First-principles data

[r2SCAN + spin-orbit coupling] Mg₂OS (Pmmn, No. 59), conduction-band electrons: maximum S²σ/τ at 300 K for abs(S) ≥ 100 μV/K = 4.4 ×10¹⁰ W/(m K² s), maximum S²σ/τ at 600 K for abs(S) ≥ 100 μV/K = 17 ×10¹⁰ W/(m K² s), maximum S²σ/τ at 900 K for abs(S) ≥ 100 μV/K = 35 ×10¹⁰ W/(m K² s)
[DFT-r2SCAN] CoPt6Cu (Fm-3m): saturation magnetisation μ_0M_s = 0.30 T, Fermi-level spin polarization = 10 % [experiment: CoPt6Cu (alloy, Pm-3m): saturation moment per atom 0.35 μB (5 K, SQUID magnetization at 5 T)]
[DFT-PBEsol] IrCe₆O₁₂ (R-3, No. 148): calculated density = 7.500 g cm⁻³, average nearest-neighbor distance = 2.188 Å, length of lattice vector a = 10.02 Å, unit-cell edge length c = 9.366 Å, average Ce-site bond length (7 nearest neighbors) = 2.356 Å
[r2SCAN+rVV10 with HSE06 band edges] anti-CdCl2-type caesium oxide, vacant Cs site, in the growth environment that most promotes this defect: energy of formation for net charge +1 with the electron chemical potential at the VBM = 0.68 eV, energy of formation for net charge 0 with the electron chemical potential at the VBM = 1.36 eV, energy of formation for net charge -1 with the electron chemical potential at the VBM = 2.14 eV
[DFT-r2SCAN] SnGa₂Zn₃ (C2/m, No. 12): N(E_F) including spin-orbit coupling = 0.37 per eV per atom
[r2SCAN with HSE06 band edges] ZnIn2SnP4 (I-42m), Sn vacancy, in the growth that favours it most: energy of formation for net charge +2 with the electron chemical potential at the VBM = 1.52 eV, energy of formation for net charge +1 with the electron chemical potential at the VBM = 2.11 eV, energy of formation for net charge 0 with the electron chemical potential at the VBM = 2.29 eV, energy of formation for net charge -2 with the electron chemical potential at the VBM = 5.85 eV, energy of formation for net charge -3 with the electron chemical potential at the VBM = 7.37 eV, energy of formation for net charge -4 with the electron chemical potential at the VBM = 8.91 eV
[RPA@r2SCAN] ZnMgO₂ (R-3m, No. 166): formation energy = -2.3 eV atom⁻¹
[r2SCAN with HSE06's opening] amorphous-SiO₂/mostly crystalline HfO₂ interface with an oxide layer of Dy and La in a 50:50 ratio at a dose of 3.6×10¹⁴ cations per cm² (remark: a learned potential made the glass; this method failed its lab check; 4f levels left out): calculated slab bandgap = 5.073 eV
[r2SCAN + spin-orbit coupling] scandium sesquisulfide (Sc₂S₃) (P-1, No. 2): intrinsic Seebeck coefficient at 900 K with DOS scattering = 501 uV/K
[DFT-HSE06] Co₀.₂₅Al₁.₇₅O₃ (R-3c, No. 167), disordered solid solution: calculated band-gap energy (incl. SOC) = 4.63 eV
[DFT-r2SCAN] VLiBeO₄ (I-4, No. 82): total (electronic + ionic) dielectric constant = 7
[HSE06 + spin-orbit coupling] Au₃Y₃Sb₄ (I-43d, No. 220), conduction-band electrons: maximum S²σ/τ at 300 K for abs(S) ≥ 100 μV/K = 8.2 ×10¹⁰ W/(m K² s)
[DFT-r2SCAN] tetragonal triuranium silicide: real relative permittivity (n² − k²) at 633 nm = -8.8, optical dielectric constant (imaginary part, 633 nm) = 34
[r2SCAN+rVV10] C₄H₁₄F₄N₂O₂V (P-1, No. 2): E above hull = 85 meV per atom, energy of cohesion = 4.21 eV atom⁻¹, calculated density = 2.04 g cm⁻³
[r2SCAN+rVV10 with HSE06 band edges] CsAs₂Se₃ (Pnma, No. 62), Br atom occupying a Se lattice site, multiplicity 4, Wyckoff letter c, fractional position 0.09, 0.25, 0.59: 0–0 transition energy for hole capture starting from charge state 0 = 1.16 eV, Franck-Condon shift d_FC for capture of a hole by a center of charge 0 = 0.43 eV, average vibrational quantum for hole capture by a center of charge 0 = 13 meV, Huang–Rhys factor (lower bound) for hole capture in the 0 charge state = 34.2, ΔE_b (classical, nonradiative hole capture, q = 0) = 0.31 eV, E_em (radiative h⁺ capture, initial charge 0) = 0.73 eV
[r2SCAN+U] AlVSbO6 (P42nm): one-dimensional rms displacement of Al atoms at 0 K = 0.043 Å, one-dimensional rms displacement of V atoms at 0 K = 0.035 Å, one-dimensional rms displacement of Sb atoms at 0 K = 0.028 Å, one-dimensional rms displacement of O atoms at 0 K = 0.050 Å
[r2SCAN+rVV10 and r2SCAN] wurtzite CuI (P63mc): highest electromechanical coupling k² in the thickness-shear mode = 0.5 %, highest transverse thin-film piezoelectric coefficient e_31,f = 0.11 C/m2, highest piezoelectric harvester figure of merit = 0.22 GPa
[DFT-r2SCAN] Mg2Co3CrS8 (R-3m): specific isochoric heat capacity c_v at T = 298 K = 0.562 J g⁻¹ K⁻¹
[DFT-r2SCAN] Li2RuF6 (P42/mnm): magnetic moment per atom = 0.0 μ_B/atom
[DFT-r2SCAN] ScTaCo2Sb2 (Pmn21): optical dielectric constant = 17.1, ionic contribution to the dielectric constant = 8.43, n = 4.13, birefringence = 0.003, R (below E_g) = 0.372, electronic polarisability = 21.4 Å³ per formula unit
[r2SCAN+U] CoPtAsO6 (P-31c): MFP above which phonons contribute half of κ_L at 300 K from the Boltzmann transport equation with r²SCAN+U = 65.2 nm, Γ_4ph/Γ_total of heat-carrying phonons at 300 K (r2SCAN+U, BTE) = 2.9 %
[r2SCAN+U] AlFeCu₂Sr₂O₇ (Ima2, No. 46): energy separation to the next valence band of the same spin = 0.00 eV
[DFT-HSE06] CoP₂O₇ (P2₁, No. 4): optical dielectric constant = 5.89, n = 2.43, birefringence = 0.603, R (below E_g) = 0.173, electronic polarisability = 19.6 Å³ per formula unit
[r2SCAN+rVV10] In₄Te₃(010) (Pnnm) on a CdZnTe₂(100) (P-4m2) [zincblende (110)] substrate: ideal work of separation (W_sep) = 0.31 J/m², shortest interfacial contact distance = 2.96 Å, interface dipole = -0.33 eV
[DFT-r2SCAN] Zn₄Sr₃ (Immm, No. 71): ε_2^inter(0.5 eV) = 75, ε_2^inter(0.75 eV) = 41, ε_2^inter(1 eV) = 26, ε_2^inter(1.25 eV) = 19, ε_2^inter(1.5 eV) = 17, ε_2^inter(2 eV) = 7.5
[DFT-r2SCAN] ZnS (P3m1): highest electromechanical coupling k² in the thickness-shear mode = 0.4 %, highest transverse thin-film piezoelectric coefficient e_31,f = 0.14 C/m2, highest piezoelectric harvester figure of merit = 0.28 GPa
[DFT-r2SCAN] RhNiMnMg (F-43m, No. 216): real relative permittivity (n² − k²) at 633 nm = -4.5, optical dielectric constant (imaginary part, 633 nm) = 18
[r2SCAN+rVV10] C₁₁H₁₂O₃ (C2, No. 5): VB1–VB2 splitting = 0.31 eV
[PET-OMAD-S (machine-learned potential)] zinc silicon nitride (ZnSiN₂) (I-42d, No. 122), -0.5% (001) biaxial strain: E_strain = 0.429 meV per atom, mean in-plane normal stress in the tension-positive convention = -1.344 GPa
[r2SCAN+U+rVV10] FeCs₅O₄ (P2₁/c, No. 14): m_e* (18° from [001]) = 0.55 m_0, m_e* along b = 0.56 m_0, effective mass of electrons at an angle of 18° to the normal of the (100) plane = 0.58 m_0
[DFT-r2SCAN] GaZn₂PN₄ (I-4, No. 82): electron DOS mass m_de = 0.30 m_0, N_c at 300 K = 4.1e+18 cm⁻³, energy difference between the first and second conduction bands = 0.95 eV, valence-band hole effective mass = 1.1 m_0, density-of-states mass m_d* for holes = 2.9 m_0, effective DOS N_v (T = 300 K) = 1.2e+20 cm⁻³
[DFT-r2SCAN] LaCa₂GeN (P4/mmm, No. 123), (101)-oriented surface: electron work function = 1.8 eV